Computed values

* CH₅SeSBr₃ (space group #1): r²SCAN+rVV10 mean atoms-in-molecules (AIM) charge on C -0.15 e, mean atoms-in-molecules (AIM) charge on H 0.12 e, mean atoms-in-molecules (AIM) charge on Se 0.36 e, mean atoms-in-molecules (AIM) charge on S 0.24 e, mean atoms-in-molecules (AIM) charge on Br -0.35 e
* AgFeCr4Se8 (space group F-43m): r2SCAN hull distance 0.0 meV atom⁻¹, cohesive energy per atom 3.68 eV/atom, calculated density 5.60 g/cc
* AgInS₂O₈ (space group #12): r2SCAN elastic stiffness C44 23.9 GPa, elastic stiffness C55 16.2 GPa, elastic stiffness C66 25.2 GPa, elastic stiffness C15 15.1 GPa, elastic stiffness C25 17.0 GPa, elastic stiffness C35 16.4 GPa
* Sr₅In₂Bi₆ intermetallic (space group #55), In(3d) photoemission peak, reference: indium, in space group 139: r2SCAN electron binding energy with the Fermi level taken as zero 444.08 eV, BE shift 0.18 eV, initial-state term of the binding energy shift ΔEB -0.06 eV, screening contribution to ΔEB 0.24 eV
* A-type Y₂O₃: r2SCAN elastic modulus C44 88.35 GPa, ν (Hill average) 0.346, aggregate compressional wave velocity VP 6.337 km s⁻¹, transverse acoustic velocity vT in polycrystalline form 3.072 km s⁻¹, Debye temperature from elastic constants 431.3 K [experimental value: Y2O3 (Ia-3): Poisson's ratio = 0.3 (polycrystal, 99.99% dense, ultrasonic pulse-echo), longitudinal speed of sound = 6.876 km/s (polycrystal, 99.99% dense, ultrasonic pulse-echo); Y2O3 (bixbyite, Ia-3): Debye temperature = 460 K; Y2O3 (cubic, Ia-3): transverse speed of sound = 3.609 km/s (polycrystal, 298 K, resonance)]
* barium nickel oxide (Ba₃NiO₄) (space group #148): HSE06 calculated density 6.01 g/cc, E_compound − E_competing phases 13 meV atom⁻¹
* Sc₂Te₂Se (space group #12): r²SCAN+rVV10 computed minimum direct band gap 1.25 eV
* cesium gold uranium sulfide (CsAuUS₃) (space group #63): r²SCAN+rVV10 electron effective mass 2.90 m0
* C2H7N3O3 (space group Pna21): r²SCAN+rVV10 2p-projected electron count per N site in the occupied bands 3.5, DOS-weighted average of E − E_VBM over occupied N 2p states -6.79 eV
* Fm-3m TaN(100) on Pnma YF3(010): r²SCAN+rVV10 shortest nearest-neighbour distance across the interface 2.15 Å, interfacial dipole 0.444 eV
* (VO)₂F₄·3H₂O (space group #15): HSE06 computed minimum direct band gap 4.56 eV
* B20 MnGe: r²SCAN+DMFT at 600 K with a fixed double counting, paramagnetic, with an assumed rate for phonons DMFT resistivity in the paramagnetic state at 600 K 220 μΩ cm